r²SCAN+rVV10 run on Tl₂O in R3̄m finished: volume = 22.6 Å³/atom; vs lab value: volume = 22.51 Å³/atom (diffraction)
GGA-PBE run on SnSiO₄ in P2 finished: volume = 14.7 Å³/atom
r2SCAN meta-GGA run on Al₂RhMn in P4/mmm finished: volume = 13.4 Å³/atom
r2SCAN meta-GGA run on RhCa₂LiH₆ in Fm3̄m finished: volume = 9.9 Å³/atom
r2SCAN meta-GGA run on Bi₃Zr₃CsTe in R3̄m finished: volume = 32.6 Å³/atom
GGA-PBE run on AlIn₃Sb₄ in P4̄m2 finished: volume = 34.6 Å³/atom
r2SCAN meta-GGA run on PtSO₄ in P4₂/m finished: volume = 13.7 Å³/atom
r²SCAN+rVV10 run on BeNa₂Te₂ in Ibam finished: volume = 26.0 Å³/atom
r²SCAN+D4 run on BiAlTe3 in P63mc finished: volume = 34.7 Å³/atom
GGA-PBE run on Al₂TaTi in Pmmm finished: volume = 16.5 Å³/atom
r²SCAN+D4 run on HgF₂ in P3̄m1 finished: volume = 14.5 Å³/atom; vs lab value: HgF2 (Fm-3m): volume = 14.17 Å³/atom (diffraction)
vdW-DF-cx run on Tl₂Se in P3̄m1 finished: volume = 31.2 Å³/atom